Simulation summary

| crystal | symmetry | functional | remark | mean atomic volume [Å3/atom] | experiment |
|---|---|---|---|---|---|
| LaF3 | Pmmn | HSE06 | - | 13.7 | LaF3 (P-3c1): volume 13.69 Å³/atom (diffraction) |
| AcAlCl6 | C2 | r2SCAN+rVV10 | - | 30.1 | - |
| hexagonal NiTe | - | PBE | - | 18.8 | volume 18.45 Å³/atom (diffraction) |
| TaVN | P3m1 | r²SCAN | - | 12.0 | - |
| VTcCl5F | P1 | r2SCAN+U | - | 23.6 | - |
| SrMn2O4 | P-1 | r2SCAN+U+rVV10 | - | 13.2 | - |
| LiPF6 | R-3 | PET-OMAD-S (machine-learned potential) | - | 11.3 | - |
| Na5LiAl2F12 | R3 | r²SCAN | - | 11.2 | - |
| CdSnF6 | R-3 | r2SCAN0 | - | 15.5 | volume 15.06 Å³/atom (diffraction) |
| Nb5Si3 | I4/mcm | PBE | - | 16.1 | volume 16.03 Å³/atom (diffraction) |
| thiogallate-type CdAl2S4 | - | PBEsol | doubtful | 22.1 | volume 22.82 Å³/atom (diffraction) |
| LuPtSi | P-62m | r²SCAN | - | 17.3 | - |
| Ti6CoIr | Pm-3 | PBE | - | 15.3 | - |
| CaGeN2 | Pna2_1 | PBEsol | - | 13.4 | - |
| K2ZnO2 | Ibam | r2SCAN+rVV10 | - | 16.4 | - |
| ScInF6 | R-3 | r2SCAN+U | - | 15.2 | - |